Calculated properties

formula & symmetry & system & experiment & functional & remark & result \\
\hline
Mg$_2$ScAs$_2$ & P$\bar{3}$m1, No. 164 & - & - & r²SCAN+D3(BJ) & - & lattice parameter a 4.217 angstrom; cell length c 6.611 angstrom; ρ 3.970 g/cm3; average nearest-neighbor distance 2.629 angstrom; shortest Mg–neighbor distance in the first coordination shell 2.566 angstrom; maximum first-shell bond length around magnesium 2.720 angstrom \\
Nb$_4$Al & Fmmm, No. 69 & - & - & r2SCAN meta-GGA & - & lattice parameter a 3.405 angstrom; b-axis lattice constant 4.439 angstrom; cell length c 23.18 angstrom; ρ 7.557 g/cm3; average nearest-neighbor distance 2.793 angstrom; shortest Nb–neighbor distance in the first coordination shell 2.790 angstrom \\
gray As & R-3m & at 2 GPa & As (R-3m) at ambient pressure: a = 3.76, c = 10.441 Å (4 K, diffraction); As (grey, R-3m) at ambient pressure: density 5.73 g/cm³ (293 K) & r²SCAN+D3(BJ) & - & lattice parameter a 3.745 angstrom; cell length c 10.17 angstrom; ρ 6.040 g/cm3; average nearest-neighbor distance 2.506 angstrom; shortest As–neighbor distance in the first coordination shell 2.506 angstrom; maximum first-shell bond length around arsenic 2.506 angstrom \\
BaLa$_2$ZnO$_5$ & I4/mcm, No. 140 & - & a = 6.91, c = 11.598 Å (tetragonal, x-ray powder Rietveld refinement) & B3LYP & - & lattice parameter a 6.983 angstrom; cell length c 11.725 angstrom \\
H & I4/mmm & at 2 GPa & - & HSE06+D3 & doubtful: two programs disagree under rVV10 & lattice parameter a 2.816 angstrom; cell length c 3.800 angstrom; average nearest-neighbor distance 0.742 angstrom; shortest H–neighbor distance in the first coordination shell 0.742 angstrom; maximum first-shell bond length around hydrogen 0.742 angstrom; ΔV/V$_0$ -28.60 % \\
K$_2$Mo$_3$O$_{10}$ (potassium trimolybdate) & C2/c, No. 15 & - & - & r²SCAN+rVV10 & - & lattice parameter a 13.835 angstrom; b-axis lattice constant 7.788 angstrom; cell length c 8.843 angstrom; β 99.30 degrees \\
PdAuIn$_2$ & P$\bar{3}$m1, No. 164 & -1.5% biaxial strain in the (0001) plane & - & r2SCAN meta-GGA & - & lattice parameter a 4.167 angstrom; cell length c 5.561 angstrom; ρ 10.59 g/cm3; average nearest-neighbor distance 2.748 angstrom; shortest In–neighbor distance in the first coordination shell 2.738 angstrom; maximum first-shell bond length around indium 2.821 angstrom \\
ordered Zr$_{0.25}$Ti$_{0.75}$Au & P4mm, No. 99 & niobium-for-zirconium substitution ($\mathrm{Nb_{Zr}}$), 1 in 4 & - & r2SCAN meta-GGA & - & lattice parameter a 4.773 angstrom; cell length c 6.140 angstrom; doped-site bond distance d$_{avg}$, averaged over the 14 nearest neighbours 3.018 angstrom; relative variation of the volume per atom -0.875 % \\
La2Cu2O5 & Cm & F substituting for O (5-fold site), 1 in 20 & - & DFT (PBEsol) & - & lattice parameter a 7.681 angstrom; b-axis lattice constant 15.94 angstrom; cell length c 5.319 angstrom; average nearest-neighbor distance at the doped site 2.241 angstrom; relative variation of the volume per atom 1.477 % \\
ordered GaP$_{0.5}$As$_{0.25}$Sb$_{0.25}$ & P222$_1$, No. 17 & germanium-for-phosphorus substitution ($\mathrm{Ge_{P}}$) (site 1 of 2), 1 in 8 & - & r2SCAN meta-GGA & - & lattice parameter a 5.675 angstrom; b-axis lattice constant 11.46 angstrom; cell length c 5.660 angstrom; doped-site bond distance d$_{avg}$, averaged over the 4 nearest neighbours 2.453 angstrom; relative variation of the volume per atom 0.723 % \\
rock-salt europium(II) selenide & Fm$\bar{3}$m, No. 225 & - & a = 6.191 Å (298 K) & PBE0 & - & lattice parameter a 6.213 angstrom \\
TiZn$_5$ & P2/m, No. 10 & - & - & r2SCAN meta-GGA & - & lattice parameter a 3.911 angstrom; b-axis lattice constant 3.987 angstrom; cell length c 5.888 angstrom; ρ 7.183 g/cm3; average nearest-neighbor distance 2.634 angstrom; avg. distance from Ti to its 12 NNs 2.748 angstrom \\
CuGaO$_2$ (copper gallium oxide) & C2, No. 5 & - & CuGaO2 (R-3m): density 6.034 g/cm³ (X-ray) & DFT (PBEsol) & - & lattice parameter a 6.527 angstrom; b-axis lattice constant 8.770 angstrom; cell length c 4.363 angstrom; ρ 5.902 g/cm3; average nearest-neighbor distance 1.896 angstrom; ∠(a, c) of the conventional cell 131.9 degrees \\
Sc$_6$Al$_2$CN & Fm$\bar{3}$m, No. 225 & - & - & r2SCAN meta-GGA & - & lattice parameter a 8.903 angstrom; ρ 3.292 g/cm3; average nearest-neighbor distance 2.405 angstrom; shortest Sc–neighbor distance in the first coordination shell 2.218 angstrom; maximum first-shell bond length around scandium 2.234 angstrom \\
ZnInPTe & R3m, No. 160 & - & - & HSE06 hybrid DFT & - & lattice parameter a 7.354 angstrom; b-axis lattice constant 4.246 angstrom; cell length c 7.399 angstrom; ρ 5.162 g/cm3; average nearest-neighbor distance 2.484 angstrom; avg. distance from P to its 4 NNs 2.514 angstrom \\
Al4SiC4 & P63mc & - & a = 3.277, c = 21.676 Å (8H, X-ray diffraction), density 3.03 g/cm³ (hexagonal) & HSE06 hybrid DFT & - & lattice parameter a 3.270 angstrom; cell length c 21.67 angstrom; ρ 3.046 g/cm3; average nearest-neighbor distance 1.935 angstrom; shortest C–neighbor distance in the first coordination shell 1.859 angstrom; maximum first-shell bond length around carbon 2.143 angstrom \\